DFT results

When the junction between Si1−xSnx (x = 0.03125) and Ge, coherently strained to (001)-oriented Si is calculated with HSE06 with spin–orbit coupling, the conduction-band offset (Ge minus Si0.96875Sn0.03125) is 0.405 eV, the valence-band offset (Si0.96875Sn0.03125 minus Ge) is -0.921 eV, the calculated band gap of Si0.96875Sn0.03125 is 0.971 eV and the calculated band gap of Ge is 0.455 eV.
We ran DFT-r2SCAN on Sc2AsO2 in I4/mmm and found that its minimum scandium–oxygen bond distance d_min is 2.05 Å and its minimum scandium–arsenic bond distance d_min is 3.20 Å.
We ran DFT-PBEsol on stannite-type CZTSe and found that its atomic volume is 22.7 A^3/atom. In the lab, it shows a volume of 22.93 Å³/atom (diffraction).
We ran r²SCAN+rVV10 on glassy Si27.2P3.8Li3.4O65.6 (remark: a learned potential made the glass) and found that its mass per unit volume is 2.255 g cm⁻³, its modulus of elasticity is 65.5 GPa, its mean cation coordination number is 4.01, its average bond length d_avg is 1.647 Å and its formation energy per atom is -2.85 eV atom⁻¹.
We ran HSE12 on CsHHfF6 in P1 and found that its calculated bandgap is 9.64 eV.
We ran r²SCAN+U on Mg2ScWO6 (magnesium scandium tungsten oxide) in P1 and found that its upper bound on the polarization switching barrier is 81.3 meV/atom.
When CrTeSe4 in P2/m is calculated with r²SCAN+rVV10, the atomic volume is 23.9 A^3/atom.
We ran r²SCAN+D3(BJ) on Cu2SbPS8 in C2 and found that its unit-cell parameter a is 12.32 Å, its cell length b is 8.723 Å, its c-axis length is 5.648 Å, its crystal density is 3.019 g cm⁻³, its average nearest-neighbor distance ⟨d_NN⟩ is 2.153 Å and its interaxial angle β in the conventional cell is 103.6 deg.
We ran r²SCAN+rVV10 on Ba5P2O2 in Ima2 and found that its root-mean-square displacement of oxygen atoms along a at 298 K is 0.169 Å, its rms displacement u_rms of O along [010] at T = 298 K is 0.119 Å and its r.m.s. amplitude of thermal vibration of O along the c-axis at T = 298 K is 0.128 Å.
When a H_i center in MgCdZn2Se4 (magnesium cadmium zinc selenide) in I-42m (growth conditions most conducive to defect formation) is calculated with r²SCAN+rVV10 with HSE06 band edges, the energy of formation for net charge +1 with the electron chemical potential at the VBM is 0.57 eV and the energy of formation for net charge -1 with the electron chemical potential at the VBM is 3.81 eV.
We ran r²SCAN+rVV10 on Ca3Mg2Sb4 in C2/m and found that its imaginary part of the interband dielectric function at 0.5 eV is 3.2, its imaginary part of the interband dielectric function at 0.75 eV is 1.6, its imaginary part of the interband dielectric function at 1 eV is 1.5, its imaginary part of the interband dielectric function at 1.25 eV is 1.5, its imaginary part of the interband dielectric function at 1.5 eV is 2.0 and its imaginary part of the interband dielectric function at 2 eV is 4.4.
We ran DFT-r2SCAN on DyMnSi in Pnma and found that its largest sphere-integrated spin magnetic moment (4f moments omitted) is 3.62 Bohr magnetons and its energy of the most stable non-altermagnetic spin configuration with respect to the most stable altermagnetic one is -36 meV per magnetic atom.
When CsZn2PuBr8 (cesium zinc plutonium bromide) in R-3 is calculated with r²SCAN+rVV10 shifted to the HSE06 gap, the index of refraction at 589 nm for light polarized perpendicular to the c-axis is 1.82 and the refractive index along the c axis at 589 nm is 1.84.
When Nb2Co2AlBi in I-42d is calculated with r²SCAN shifted to the HSE06 gap, the calculated absorption onset energy minus bandgap is 0.24 eV, the direct absorption onset at α = 10 μm⁻¹ is 1.80 eV, the direct absorption coefficient at 589 nm is 35 per μm and the ideal PCE at 0.5 μm absorber thickness (direct transitions only) is 27.0 %.
We ran DFT-r2SCAN on HfTi2Mn9 in C2/m and found that its absolute value of the nuclear quadrupole coupling constant of titanium is 6.94 MHz and its max. NQR freq. (Ti) is 1.46 MHz.
When Ag3IF2 in C2/m is calculated with DFT-r2SCAN, the calculated E_g (direct) is 1.26 eV and the calculated band gap with SOC is 1.08 eV.